Calculated properties

Within hybrid DFT (HSE06), InNbO₃ (I4₁md) is found to have a theoretical smallest direct gap of 0.98 eV.
Within hybrid DFT (HSE06), CsTlAg₂Se₂ (P3̄m1) is found to have a theoretical smallest direct gap of 1.04 eV.
RuRhGaGe₂ (P4̄c2) was studied in hybrid DFT (HSE06), where its theoretical smallest direct gap equals 0.18 eV.
MgPtAu2O4 (P2/m) was studied in DFT (r2SCAN), where its theoretical smallest direct gap equals 0.72 eV.
Within hybrid DFT (HSE06), SrHg2ZnO4 (I4/mcm) is found to have a theoretical smallest direct gap of 3.44 eV.
Within DFT (PBE), Cs₄PbMnTe₄ (I4̄) is found to have a theoretical smallest direct gap of 1.38 eV.
Within hybrid DFT (HSE06), CsCuO (I4/mmm) is found to have a theoretical smallest direct gap of 2.46 eV.
Within hybrid DFT (HSE06), K₃Cd₂ZnSb₃ (P6̄2m) is found to have a theoretical smallest direct gap of 0.78 eV.
Within hybrid DFT (HSE06), LiGaSe2 (I-42d) is found to have a theoretical smallest direct gap of 3.24 eV. As measured, LiGaSe2 (I-42d) has a band gap of 3.3 eV (powder, diffuse reflectance).
Cr2F7 (C2/c) was studied in r2SCAN+U, where its theoretical smallest direct gap equals 1.12 eV.
Within hybrid DFT (HSE06), actinium chloride (AcCl₃) (P6₃/m) is found to have a theoretical smallest direct gap of 6.41 eV.
Within DFT (r2SCAN), AcBeSnH (P3m1) is found to have a theoretical smallest direct gap of 1.08 eV.
BaPtF₅ (P1̄) was studied in hybrid DFT (HSE06), where its theoretical smallest direct gap equals 3.26 eV.
Within hybrid DFT (HSE06), Co3AlO6 (C2/m) is found to have a theoretical smallest direct gap of 3.90 eV.
Y4MgO4Se3 (R-3m) was studied in hybrid DFT (HSE06), where its theoretical smallest direct gap equals 3.35 eV.
Within r2SCAN+rVV10, RbF₂ (C2/m) is found to have a theoretical smallest direct gap of 1.54 eV.
Within hybrid DFT (HSE06), half-Heusler TiNiGe is found to have a theoretical smallest direct gap of 1.85 eV.
ZrSeS₂ (Pm) was studied in hybrid DFT (HSE06), where its theoretical smallest direct gap equals 1.53 eV.
SrRuH₈ (P2₁/m) was studied in hybrid DFT (HSE06), where its theoretical smallest direct gap equals 3.79 eV.
V2O4F (C2/c) was studied in DFT (r2SCAN), where its theoretical smallest direct gap equals 0.38 eV.
Ca₂In₂S₅ (P3̄m1) was studied in hybrid DFT (HSE06), where its theoretical smallest direct gap equals 1.67 eV.
Within DFT (r2SCAN), La₂MgSnO₆ (R3̄) is found to have a theoretical smallest direct gap of 5.11 eV.
Within hybrid DFT (HSE06), matlockite-type strontium fluorobromide is found to have a theoretical smallest direct gap of 6.46 eV.
Within hybrid DFT (HSE06), Rb₂NbVO₆ (C2/m) is found to have a theoretical smallest direct gap of 4.68 eV.